Simulation summary

When PtB2S4O16 in P-1 is calculated with HSE, the ε∞ is 2.57, the index of refraction is 1.60, the birefringence magnitude is 0.135, the R (below Eg) is 0.053 and the electronic polarizability is 23.2 Å³ per formula unit.
When Rb2ZrF6 in P-3m1 is calculated with r²SCAN, the ε∞ is 2.16, the phonon contribution to the static permittivity is 5.70, the index of refraction is 1.47, the birefringence magnitude is 0.018, the R (below Eg) is 0.036 and the electronic polarizability is 10.3 Å³ per formula unit.
Measurements on BeTe (F-43m) find an electronic permittivity of 7 (zinc blende, 298 K, infrared reflection). We ran r²SCAN on BeTe in F4̄3m (remark: a coarse k-mesh leaves it low) and found that its ε∞ is 6.8.
When Mg2BN2Br in C2/c is calculated with r²SCAN, the ε∞ is 3.49, the phonon contribution to the static permittivity is 5.54, the index of refraction is 1.87, the birefringence magnitude is 0.191, the R (below Eg) is 0.092 and the electronic polarizability is 10.0 Å³ per formula unit.
When C₃H₃LiMnO₆ in P2₁3 is calculated with r2SCAN+U+rVV10 and HSE06, the ε∞ is 2.28, the phonon contribution to the static permittivity is 2.44, the index of refraction is 1.51, the birefringence magnitude is 0.000, the R (below Eg) is 0.041 and the electronic polarizability is 11.6 Å³ per formula unit.
We ran r2SCAN+rVV10 and HSE06 on NpCl4 in I41/amd and found that its ε∞ is 4.12, its phonon contribution to the static permittivity is 10.5, its index of refraction is 2.03, its birefringence magnitude is 0.174, its R (below Eg) is 0.115 and its electronic polarizability is 15.6 Å³ per formula unit.
When Ba5(BO3)3(CN) in C2221 is calculated with HSE, the ε∞ is 2.96, the index of refraction is 1.72, the birefringence magnitude is 0.024, the R (below Eg) is 0.070 and the electronic polarizability is 29.2 Å³ per formula unit.
When MgZnSe₂ in I4̄2d is calculated with HSE, the ε∞ is 5.05, the index of refraction is 2.25, the birefringence magnitude is 0.013, the R (below Eg) is 0.147 and the electronic polarizability is 13.3 Å³ per formula unit.
As measured, CuWO4 (P-1) has an electronic permittivity of 4.5 (along c, fit to index dispersion from interference fringes). When monoclinic wolframite-type CuWO₄ in P2/c is calculated with HSE, the ε∞ is 5.00, the index of refraction is 2.24, the birefringence magnitude is 0.062, the R (below Eg) is 0.146 and the electronic polarizability is 8.89 Å³ per formula unit.
We ran r2SCAN+rVV10 and HSE06 on ZnMnAl₄Se₈ in P4̄ and found that its ε∞ is 5.49, its phonon contribution to the static permittivity is 2.50, its index of refraction is 2.34, its birefringence magnitude is 0.006, its R (below Eg) is 0.162 and its electronic polarizability is 48.5 Å³ per formula unit.
When Cu₂WSe₄ in P4̄2m is calculated with HSE, the ε∞ is 6.12, the index of refraction is 2.47, the birefringence magnitude is 0.336, the R (below Eg) is 0.180 and the electronic polarizability is 25.2 Å³ per formula unit.
When Bi2WO6 in Aea2 is calculated with r²SCAN (remark: has imaginary modes), the ε∞ is 5.66, the index of refraction is 2.38, the birefringence magnitude is 0.047, the R (below Eg) is 0.167, the electronic polarizability is 18.2 Å³ per formula unit and the highest polar LO phonon frequency is 834 cm⁻¹.